DFT results

At the r2SCAN level, V4Ga2CN (P-3m1) shows a plasma frequency of 3.68 eV, a rms Fermi velocity of 3.36 ×10⁵ m/s, a resistivity times mean free path of 13.4 ×10⁻¹⁶ Ω m², a lowest plasma frequency of 1.54 eV, a highest plasma frequency of 4.37 eV and a resistivity times mean free path along best axis of 9.83 ×10⁻¹⁶ Ω m².
According to r2SCAN, tetragonal AuNiSc₂C (P4/mmm, tetragonal) has a states at the Fermi level per eV per atom of its element (Sc 3d) of 0.68, a states at the Fermi level per eV per atom of its element (Ni 3d) of 0.82, a states at the Fermi level per eV per atom of its element (Au 5d) of 0.048 and a states at the Fermi level per eV per atom of its element (C 2p) of 0.33.
At the an estimate of Ce³⁺'s light (r2SCAN+U ΔSCF and a learned potential's force constants) level, Cs4Na2La2H3F9 (Pm-3m) shows an estimated Stokes shift of Ce³⁺ of 0.22 eV and an estimated width of each of Ce³⁺'s two emission bands at 300 K of 301 meV.
According to r2SCAN, monoclinic NbCaSi₂O₇ (C2, monoclinic) has a site moments (Nb) of 0.48 μB.
As measured, unstrained In2Ba3O6 (tetragonal, I4/mmm) has a band gap of 2.8 eV (powder). At the M08-SO level, tetragonal In₂Ba₃O₆ (I4/mmm, tetragonal) (biaxial ε_∥ = -1%, (110) plane) shows a computed band gap of 4.37 eV.
At the r2SCAN+D4 level, LiSbO2 (C2/c) shows a bulk modulus of 31 GPa.
According to HSE06, NaCoF6 (R-3m) has a computed least direct gap of 2.77 eV.
At the r2SCAN+rVV10 level, stannite-type SnHgCu₂Te₄ shows a bulk modulus of 52 GPa.
At the r2SCAN level, orthorhombic SnTiO₄ (Cmmm, orthorhombic) shows a shear modulus of 109 GPa and a Young's modulus of 280 GPa.
According to r2SCAN, a zinc–zinc defect pair (Zn_Ga–Zn_Ga) in gallium monophosphide (GaP) has a transition level above valence band (-1/-2) of 0.31 eV.
According to r2SCAN, cubic Re₈Ce₈Ca₇SrH₄₈ (F-43m, cubic) has an energy of formation of -0.60 eV/atom.
In the lab, Al3Pt2 (phase not stated) shows a density of 9.862 g/cm³ (phase stable below 1794 K, X-ray). According to r2SCAN, tetragonal Al₃Pt₂ (I4/mmm, tetragonal) has a density of 10.62 g/cm³, a mean distance to the nearest neighbour of 2.616 Å, a lattice constant a of 3.302 Å, a lattice constant c of 13.51 Å and a mean distance from the Pt site to its 14 nearest neighbours of 2.878 Å.
At the MACE-MPA-0 (machine-learned potential) level, tetragonal Cd₅Se₄Te (I4/mmm, tetragonal) shows a shear modulus (Hill average) of 22.89 GPa, a Young's modulus (Hill average) of 59.50 GPa, an elastic constant C11 of 79.28 GPa, an elastic constant C12 of 36.30 GPa, an elastic constant C13 of 32.45 GPa and an elastic constant C33 of 84.04 GPa.
At the r2SCAN level, tetragonal W₂TaGe (P4/nmm, tetragonal) shows a volume of 16.2 Å³/atom.
At the r2SCAN+rVV10 level, P63/mmc Ta2AlC(0001) on I41/amd In2S3(001) shows a shortest distance across of 2.48 Å and an interface dipole of 0.23 eV.
According to r2SCAN, tetragonal GaPtY₂ (P4/mmm, tetragonal) has an energy of formation of -0.97 eV/atom.
According to PBEsol, Mg4STe3 (P3m1) has a static permittivity of 8.2.
According to r2SCAN, monoclinic PtSr₈Si₂O₁₄ (C2, monoclinic) has a refractive indices for light polarised (along b) of 1.844, a refractive indices for light polarised (at θ = 51° from z and φ = 180° from x) of 1.874 and a refractive indices for light polarised (at θ = 39° from z and φ = 0° from x) of 1.887.
According to r2SCAN with HSE06 band edges, a titanium interstitial in orthorhombic indium titanate (In₂TiO₅) (Pnma, orthorhombic) (remark: further charges may be stable) has a transition level above valence band (+4/+3) of 2.93 eV.
At the r2SCAN level, a fluorine–yttrium defect pair (F_O–Y_Hf) in hafnon (hafnium(IV) silicate) (remark: the host may rearrange around F_O–Y_Hf(-2)) shows a metastable transition level above valence band (-1/-2) of 4.27 eV.
According to r2SCAN+U, rhombohedral Sr₃Fe₂Se₆O₁₈ (R-3c, rhombohedral) has a shear modulus of 27.7 GPa, a Young's modulus of 70.9 GPa, a Poisson ratio of 0.28, a density of 4.26 g/cm³, a hydrostatic bulk modulus of 50.4 GPa and a universal anisotropy index of 0.94.
At the r2SCAN level, hexagonal AlNi₃Nb₂ (P6₃/mmc, hexagonal) shows a unscreened plasma energy of free electrons of 3.38 eV, a least unscreened plasma energy over polarisations of 3.25 eV, a lowest plasmon of 18.76 eV, a plasmonic quality −ε1/ε2 at 633 nm of 0.03, a sunlight absorbed by an opaque piece of 38 % and a daylight through a 10 nm film of 16 %.
At the HSE06 level, an indium atom occupying a tin lattice site in orthorhombic SnMg₂GeN₄ (Pmn2₁, orthorhombic) (on 1 of 4 sublattice sites) shows a computed widest gap near the Fermi level of 1.624 eV, a computed gap between filled and empty levels of 0.917 eV, a net spin moment of the cell of 1 μB and a largest spin moment on one atom of 0.581 μB.
According to r2SCAN with spin–orbit coupling, negative charge carriers (e⁻) in rhombohedral SnCaN₂ (R-3m, rhombohedral) has a Seebeck coefficient at 300 K (doping 1e+18 per cm³) of -290 μV/K, a Seebeck coefficient at 300 K (doping 1e+19 per cm³) of -118 μV/K and a Seebeck coefficient at 300 K (doping 1e+20 per cm³) of -31 μV/K.